First-principles data

Q: What does r²SCAN give for AgBiO<sub>3</sub> [No. 204]?
A: The mass density is 8.58 g/cm³, the decomposition energy ΔE<sub>d</sub> (compound minus competing phases) is 37 meV atom⁻¹, the crystal binding energy relative to isolated atoms is 3.42 eV atom⁻¹ and the density of states at the Fermi level is 0.39 per eV per atom.
In the lab, AgBiO3 (ilmenite-type, R-3) shows a density of 8.18 g/cm³ (296 K, from unit cell, neutron powder diffraction).

Task: estimate the r²SCAN result for Ca<sub>2</sub>MoWO<sub>8</sub> [No. 82] (remark: doubtful: it includes the strain energy of another functional's geometry).
Answer: E<sub>form</sub> -2.8 eV atom⁻¹

Task: estimate the r²SCAN result for TiCuAl2 [P-6m2].
Answer: Debye temperature derived from elastic moduli 550.3 K

Q: What does r2SCAN+rVV10 give for GeO2 [I4/mcm]?
A: The mass density is 4.35 g/cm³, the decomposition energy ΔE<sub>d</sub> (compound minus competing phases) is 385 meV atom⁻¹ and the crystal binding energy relative to isolated atoms is 4.77 eV atom⁻¹.
Measurements on GeO2 (phase not stated) find a density of 4.25 g/cm³ and a cohesive energy of 340.9 kcal/mol.

Q: What does r²SCAN give for MnFe<sub>4</sub>Si<sub>3</sub> [No. 229]?
A: The largest atomic magnetic moment is 2.76 Bohr magnetons, the saturation magnetization is 0.42 T, the abs(P(E<sub>F</sub>)) is 100 % and the lowest energy among non-FM spin configurations, referenced to FM is 62 meV per magnetic atom.
Experimentally, MnFe4Si3 (alloy, P63/mcm) has a saturation moment per atom of 0.9523 μB (20 K, vibrating-sample magnetometry).

Q: What does r²SCAN give for K<sub>2</sub>CaP<sub>4</sub>O<sub>12</sub> [No. 82]?
A: The mass density is 2.64 g/cm³, the decomposition energy ΔE<sub>d</sub> (compound minus competing phases) is 41 meV atom⁻¹ and the crystal binding energy relative to isolated atoms is 5.24 eV atom⁻¹.

Q: What does PBE give for PbFCl-type GdOCl?
A: The net magnetization is 0.0 μB/atom.

Task: estimate the r²SCAN result for fluorite-type AuGa<sub>2</sub> (uniaxial strain ∥ [001]: -2.4%).
Answer: softest optical mode frequency at q = 0 (negative if unstable) 134.3 cm-1

Q: What does PET-OMAD-S (machine-learned potential) give for zinc-blende AlP [No. 216] (under uniaxial strain of +2% in the [001] direction, other dimensions fixed)?
A: The strain energy per atom is 3.129 meV atom⁻¹ and the tension-positive uniaxial stress is 2.414 GPa.

Task: estimate the PBEsol+DMFT at 600 K with a fixed double counting, paramagnetic result for Ta<sub>3</sub>Co<sub>2</sub>B<sub>3</sub>Te [No. 12] (double counting: fixed, kelvin: 600).
Answer: PM-state E<sub>gap</sub> (DMFT) 0.0 eV, ratio of the DMFT effective mass to the band mass 1.2, Sommerfeld coefficient γ per formula unit from DMFT 12.6 mJ/(mol K²), maximum persistent local moment μ<sub>loc</sub> (one Cartesian component, paramagnetic DMFT) 0.2 Bohr magnetons and maximum instantaneous local moment along a single axis (DMFT) 1.44 Bohr magnetons

Q: What does GFN1-xTB (tight binding) give for GeSi5C6 [P3m1] (+1.5% uniaxial strain along [11-20])?
A: The electron band mass is 0.67 m_e.

Q: What does mBJ give for TiOS [No. 198] (constrained to the ZrOS lattice)?
A: The electron band mass is 2.46 m_e.

Q: What does r2SCAN+D3 give for Cd(OH)<sub>2</sub> [No. 8]?
A: The E<sub>form</sub> is -1.2 eV atom⁻¹.
Experimentally, Cd(OH)2 (hexagonal, P-3m1) has a formation enthalpy of -561 kJ/mol (298 K).

Q: What does r²SCAN give for Lu<sub>7</sub>U<sub>2</sub>N<sub>10</sub> [No. 166] (remark: the magnetic order is undecided)?
A: The net magnetization is 0.1 μB/atom.

Q: What does r²SCAN give for cubic RbZnF<sub>3</sub>?
A: The electron band mass is 0.44 m_e.

Q: What does r2SCAN+U give for Ba2HfMoO6 [I4/mmm]?
A: The mass density is 7.59 g/cm³.

Task: estimate the PBE result for CsRb [No. 123] (+3% biaxial (100) strain at constant perpendicular cell length).
Answer: mean nearest-neighbour distance 5.304 Å, minimum first-shell coordination distance d<sub>min</sub> of Rb 5.304 Å and distance from rubidium to the furthest atom in its first coordination sphere 5.463 Å

Task: estimate the r²SCAN result for Cu<sub>2</sub>As<sub>3</sub>P [No. 2].
Answer: electronic dielectric constant 17.79, lowest zone-centre optical mode frequency 79 cm-1 and ω<sub>max</sub>(Γ) with LO–TO splitting 448 cm-1

Task: estimate the PBEsol result for NbP<sub>2</sub> [No. 12].
Answer: mass density 5.495 g/cm³, mean nearest-neighbour distance 2.448 Å, a 8.817 Å, b-axis lattice constant 3.239 Å, lattice parameter c 7.491 Å and ∠(a, c) of the conventional cell 118.9 degrees
In the lab, NbP2 (C2/m) shows a density of 5.392 g/cm³ (X-ray).

Task: estimate the r2SCAN+rVV10 result for LaOBr [No. 129].
Answer: lowest zone-centre optical mode frequency 96 cm-1, ω<sub>max</sub>(Γ) with LO–TO splitting 530 cm-1 and smallest principal static dielectric constant 11.11

Q: What does PBEsol+D3(BJ) give for a (10-10) slab of PbCa<sub>2</sub>F<sub>6</sub> [No. 164] (d<sub>slab</sub> = 13.7 Å)?
A: The surface ionisation energy is 6.4 eV.

Q: What does PBEsol give for K<sub>2</sub>MoO<sub>4</sub> [No. 227]?
A: The softest optical mode frequency at q = 0 (negative if unstable) is 60.47 cm-1, the average κ<sub>L</sub> at 300 K is 1.421 W m-1 K-1 and the mean phonon thermal conductivity κ<sub>ph</sub> at 300 K, excluding phonon-isotope scattering is 1.430 W m-1 K-1.

Q: What does r2SCAN+U give for CoMnF<sub>6</sub> [No. 15]?
A: The cell volume per atom is 17 Å³ per atom.

Task: estimate the PET-OMAD-S (machine-learned potential) result for L12 Pd<sub>3</sub>Ti.
Answer: cell volume per atom 14 Å³ per atom
When it is measured, the volume is 13.94 Å³/atom (diffraction).